Calculated properties

Sn₃Ge₅ in P4̄3m, cubic was studied in GFN1-xTB (tight binding), where its energy of mixing from Ge and Sn in the Fd-3m structure equals -183.4 meV/atom. Within PBE+D3(BJ), AlPN2 in P-4m2 (on the lattice of AlBN2) is found to have a density of states within about 0.2 eV of the Fermi level of 0.326 states/eV per atom. Y(CO₃)(OH)·H₂O in P2₁, monoclinic was studied in HSE06 hybrid DFT, where its calculated least direct gap equals 7.16 eV. HfAu₂Sn in Fm3̄m, cubic was studied in MACE-MPA-0 (machine-learned potential) (remark: doubtful: the cell is unstable against strain in DFT), where its elastic constant C11 equals 98.28 GPa, its elastic constant C12 equals 120.0 GPa and its elastic constant C44 equals 13.80 GPa. zinc blende ZnS (+1.5% (001) biaxial strain) was studied in DFT-LDA (remark: doubtful), where its mean in-plane stress, positive in tension equals 1.282 GPa. Within r2SCAN meta-GGA, LiMgPtAs in F-43m is found to have a density of 8.20 g/cm³, an energy above competing phases of 194 meV/atom, a cohesive energy of 3.59 eV/atom and a states at Fermi level of 0.126 per eV per atom. Rb₃LaI₃Br₃ in C2/c, monoclinic was studied in r2SCAN+rVV10, where its formation energy equals -1.93 eV per atom. Ba₂SbCl in Pnma, orthorhombic (gap: HSE06, wavelength: 589, thickness: 500) was studied in an independent-particle absorption spectrum (r2SCAN+rVV10, shifted to HSE06's gap), where its calculated height of the onset of absorption above the band gap equals 0.01 eV, its spread of the onset of absorption between polarisations equals 0.79 eV, its absorption coefficient at 589 nm equals 5.06 per μm, its limiting solar efficiency of a film 500 nm thick equals 32.4 %, its refractive index at 589 nm equals 3.04 and its birefringence at 589 nm equals 0.599. Within r2SCAN meta-GGA, HfSCl in Pmmn, orthorhombic is found to have a volume of 22.6 Å³ per atom. Within r2SCAN meta-GGA, ZrNi₂Si₂ in I4/mmm, tetragonal is found to have a density of 6.48 g/cm³, a cohesive energy of 5.71 eV/atom and a states at Fermi level of 0.51 per eV per atom. cubic perovskite KMgH₃ was studied in vdW-DF-cx, where its lowest optical phonon at the zone centre (negative if imaginary) equals 186.9 cm⁻¹. LiLa(CN2)2 in I4/mcm was studied in r2SCAN meta-GGA, where its static dielectric constant equals 13.9. YbY₂O₄Cl in P4/mmm, tetragonal was studied in DFT (PBEsol), where its energy to lift an f electron into the empty bands, in the Hubbard-I limit equals 7.5 eV. Ca₂Cu₂In in P4/mbm, tetragonal was studied in r2SCAN meta-GGA, where its density equals 4.80 g/cm³, its cohesive energy equals 3.11 eV/atom and its states at Fermi level equals 0.55 per eV per atom. Within r2SCAN meta-GGA, ScTiNi2Si2 in Pmn21 is found to have a density of 5.33 g/cm³, an energy above competing phases of 47 meV/atom, a cohesive energy of 5.40 eV/atom and a states at Fermi level of 0.62 per eV per atom. VB2 in I41/amd was studied in r2SCAN meta-GGA, where its volume equals 7.8 Å³ per atom. Experimentally, VB2 (P6/mmm) has a volume of 7.93 Å³/atom (295 K, diffraction).